Calculated properties

* KNaPdTe2 (Cmc21, no. 36): hybrid DFT (HSE06) computed E_gap 1.34 eV
* CdZn2S2Se (Imm2): PET-OMat-S (machine-learned potential) V/N 23.1 Å3/atom
* Cr4Al13Si4 (F-43m): DFT (r2SCAN) average second-order on-site IFC of Cr atoms 279 N/m, average second-order on-site IFC of Al atoms 111 N/m, average second-order on-site IFC of Si atoms 202 N/m
* Sr5Ga5Sn (P-6m2, no. 187): DFT (r2SCAN) formation enthalpy -0.57 eV per atom
* T-YTaO4, point defect Ti(Ta), Δμ at the growth limit of lowest defect ΔHf: r²SCAN with HSE06 band edges (remark: further charges may be stable) defect formation energy at the valence band maximum (q = +1) 0.53 eV, defect formation energy at the valence band maximum (q = -1) 2.71 eV, defect formation energy at the valence band maximum (q = -2) 8.05 eV
* Ti3TaGa2N2 (P3m1): DFT (r2SCAN) bulk modulus 186 GPa
* Sr2GeAsSb (P-1, no. 2), (010) surface, 14.0 Å thick: rVV10 work function φ 3.42 eV
* Ca3Mg4Au4 (Immm): DFT (r2SCAN) formation enthalpy -0.66 eV per atom
* PbBiO2I (Cmcm, no. 63): DFT (r2SCAN) bulk modulus 45 GPa [measured: PbBiO2I (tetragonal Sillen X, I4/mmm): bulk modulus = 43 GPa (powder, 300 K, high-pressure synchrotron XRD)]
* Sm(SO4)(OH) (P21/c, no. 14): DFT (r2SCAN) single-crystal elastic constant C44 39.3 GPa, single-crystal elastic constant C55 68.4 GPa, single-crystal elastic constant C66 40.0 GPa, single-crystal elastic constant C15 -0.1 GPa, single-crystal elastic constant C25 11.1 GPa, single-crystal elastic constant C35 -6.6 GPa
* CsTlSiSeS2 (C2/m): r²SCAN+rVV10 5p-projected electron count per Cs site in the occupied bands 6.0, occupied Cs 5p band centre relative to the VBM -7.83 eV, 6s-projected electron count per Tl site in the occupied bands 1.9, occupied Tl 6s band centre relative to the VBM -3.87 eV, 6p-projected electron count per Tl site in the occupied bands 1.0, 3p-projected electron count per Si site in the occupied bands 2.2
* ordered W0.5Mo0.5O3 (Amm2, no. 38), n-type carriers: HSE06 with spin–orbit coupling max. power factor/τ (T = 300 K) 22 ×10¹⁰ W/(m K² s), max. power factor/τ (T = 600 K) 49 ×10¹⁰ W/(m K² s), max. power factor/τ (T = 900 K) 75 ×10¹⁰ W/(m K² s)
* HgHCl (P1, no. 1): r²SCAN+D3(BJ) transverse elastic wave velocity in the polycrystal 0.861 km s⁻¹, Debye temperature ΘD from the average sound velocity 100.4 K
* Ba6Te3SeS2 (C2/m): r²SCAN+rVV10 root mean square displacement (RMSD) of Ba along the crystallographic a axis at 298 K 0.109 angstrom, rms displacement u_rms of Ba along [010] at T = 298 K 0.110 angstrom, 298 K rms displacement ⟨u_c²⟩^(1/2) of barium atoms 0.109 angstrom, root mean square displacement (RMSD) of Te along the crystallographic a axis at 298 K 0.111 angstrom, rms displacement u_rms of Te along [010] at T = 298 K 0.112 angstrom, 298 K rms displacement ⟨u_c²⟩^(1/2) of tellurium atoms 0.108 angstrom
* CeCoGe3 (I4mm, no. 107), +1% strain applied along the [100] axis: DFT (r2SCAN) (remark: without LO-TO splitting) maximum zone-center phonon frequency (no LO-TO splitting) 303 cm⁻¹
* cubic SrO(100)/cubic C(100) heterojunction: r²SCAN+rVV10 with HSE06 band edges Ev(SrO) - Ev(C) 0.638 eV, Ec(SrO) - Ec(C) 0.107 eV
* Sr3LaMnCrO8 (Amm2, no. 38): r²SCAN with spin–orbit coupling Cr orbital moment for magnetization along the c axis -0.025 μB, m_orb(Cr) for M ∥ b -0.025 μB
* Ag2HgSnTe4 (I-42m, no. 121): r²SCAN50 computed E_gap 2.51 eV
* LiCrGe2O6 (P21/c): B3LYP effective isotropic shear modulus μ 63.0 GPa, isotropic modulus of elasticity E 156 GPa, aggregate Poisson's ratio 0.238, C11 197 GPa, C12 78.8 GPa, C13 59.1 GPa
* BaAl (R-3m, no. 166): r²SCAN+rVV10 principal component of the electric field gradient at the barium site -4.09 ×10²¹ V/m², EFG asymmetry parameter η at the Ba site 0.00, magnitude of the Ba quadrupole coupling constant 23.3 MHz, frequency of the uppermost Ba NQR line 11.7 MHz, principal component of the electric field gradient at the aluminum site 0.96 ×10²¹ V/m², EFG asymmetry parameter η at the Al site 0.00
* R-Nb2O5: r²SCAN0, of the electrons alone, at long wavelengths optical anisotropy Δn 0.079, RI 2.034 [measured: Nb2O5 (B, C2/c): refractive index = 2.64 (at 632.8 nm)]
* SrSe2O5 (P-1, no. 2): DFT (r2SCAN) ion-clamped dielectric constant 3.16, ionic contribution to the dielectric constant 4.69, RI 1.78, optical anisotropy Δn 0.109, below-gap reflectance 0.078, high-frequency polarizability α∞ 12.8 Å³ per formula unit
* GaAl3As2PSb (Pm, no. 6): BEEF-vdW formation enthalpy -0.36 eV per atom
* InGaZnO4 (P2/m, no. 10), Sn(Ga)-Sn(In) complex, atomically ordered alloy: hybrid DFT (HSE06) total magnetic moment in charge state +2 0 μB